compound	space group	case	functional	calculated Eg (direct) [eV]	experimental value
CdF2	-	2D form, parallel-stacked bilayer, F on top of F	PBE+D3(BJ)	3.617	-
BN	F-43m	+0.5% biaxial strain in the (111) plane	HSE06@PBE	10.51	BN (hexagonal (layered), P63/mmc): smallest direct gap = 6.42 eV (film, 300 K, photocurrent excitation spectroscopy)
SrFBr	P4/nmm	constrained to the SrFCl lattice	LDA	4.608	-
KAgH2O2	Pm	-	GW (G₀W₀@PBE)	2.721	-
fluorite-type SrCl2	Fm-3m	+1% biaxial strain in the (110) plane, other dimensions held	PBE0@PBE	7.627	unstrained SrCl2 (Fm-3m): band gap = 7.5 eV
Pb2CdS2Se	P-3m1	-	GW (G₀W₀@PBE)	1.138	-
Tl2CdCl4	I4/mmm	-	r2SCAN	3.526	-
zinc blende AlAs	-	under biaxial strain of -0.8% in the (111) plane	GW (G₀W₀@PBE)	2.993	unstrained AlAs (zincblende, F-43m): smallest direct gap = 2.95 eV (300 K)